ilmenite-type potassium metaantimonate, (10-11) facet, t_film = 9.1 Å by GGA-PBEsol => calculated band gap 2.52 eV
monoclinic TlGaCr2O8 [C2/m, monoclinic] by HSE06 hybrid DFT => calculated band gap 3.38 eV
monoclinic PdAsP [Cc, monoclinic] by HSE06 hybrid DFT => calculated band gap 1.02 eV; vs experiment: PdAsP (phase not stated): band gap 0.45 eV (ceramic, thermal gap, from data above 550 K, resistivity vs temperature)
hexagonal NbMoN2 [P6_3/mmc, hexagonal] by BLYP => calculated band gap 0.00 eV
orthorhombic MgHg3ZnTe5 [Imm2, orthorhombic], (100) facet, t_film = 9.1 Å by HSE06 hybrid DFT => calculated band gap 1.72 eV
monoclinic SrSiS2 [P2_1/m, monoclinic] by r2SCAN meta-GGA => calculated band gap 1.19 eV
monoclinic HfSnS4 [C2/m, monoclinic], nanosheet, 2L by HSE06 hybrid DFT (remark: doubtful: the k-points may have missed a band edge, or a crossing of bands) => calculated band gap 1.09 eV
ZnO [F-43m], +1.2% biaxial strain in the (001) plane by GW (G0W0@LDA) => calculated band gap 2.09 eV; vs experiment: unstrained ZnO (zinc blende, F-43m): band gap 3.27 eV
tetragonal ordered Mg0.25Zn0.75Te [P-4m2, tetragonal] by HSE06 hybrid DFT => calculated band gap 2.38 eV; vs experiment: Mg0.25Zn0.75Te (alloy, F-43m): band gap 2.4 eV (UV-vis-NIR transmittance)
monoclinic Pb3Sn2TiO9 [Pm, monoclinic], +1.6% isotropic strain within the (001) plane by HSE03 => calculated band gap 2.65 eV
MgGeN2 [R3m], -0.75% biaxial strain in the (0001) plane by WC => calculated band gap 0.29 eV; vs experiment: MgGeN2 (Pna21): band gap 4.28 eV (film, optical transmittance)
elemental silicon by DFT-LDA => calculated band gap 0.48 eV; vs experiment: band gap 1.1 eV (diamond structure, 0 K)
chalcopyrite magnesium silicon nitride by HSE06 hybrid DFT => calculated band gap 4.74 eV; vs experiment: MgSiN2 (wurtzite-type superstructure, orthorhombic, Pna21): band gap 5.6 eV (powder, X-ray absorption and emission spectroscopy)
half-Heusler LiMgBi [F-43m, cubic] by evGW0 => calculated band gap 1.24 eV; vs experiment: band gap 0.4 eV (antifluorite type)
triclinic KBi2Br7 [P-1, triclinic] by HSEsol => calculated band gap 3.68 eV
MgCu2CdSb2 [P-4m2] by r2SCAN meta-GGA => calculated band gap 0.00 eV
wurtzite beryllium telluride, +1.5% isotropic strain within the (0001) plane by GW (G0W0@PBEsol) => calculated band gap 3.02 eV; vs experiment: unstrained BeTe (F-43m): band gap 2.8 eV (indirect)
tetragonal CaV4O9 [P4/n, tetragonal] by r2SCAN+U => calculated band gap 2.33 eV
orthorhombic LaLuSe3 [Pnma, orthorhombic], without spin polarization by r2SCAN+rVV10 => calculated band gap 2.17 eV
rhombohedral ordered ZnSe0.5Te0.5 [R3m, rhombohedral] by HSE06@PBE => calculated band gap 1.35 eV; vs experiment: ZnSe0.5Te0.5 (alloy, F-43m): band gap 2.12 eV
Ge2SnTiO6 [P4/mmm] by HSE06 hybrid DFT => calculated band gap 2.71 eV
CrB-type ThCo by GGA-PBE => calculated band gap 0.00 eV
orthorhombic MgTiB4 [Pmmm, orthorhombic] by GGA-PBE => calculated band gap 0.00 eV
rhombohedral GST-124 [R3m, rhombohedral] by HSE06 hybrid DFT (remark: doubtful: the step to a band edge, which was taken from another method's bands, may not hold here) => calculated band gap 0.32 eV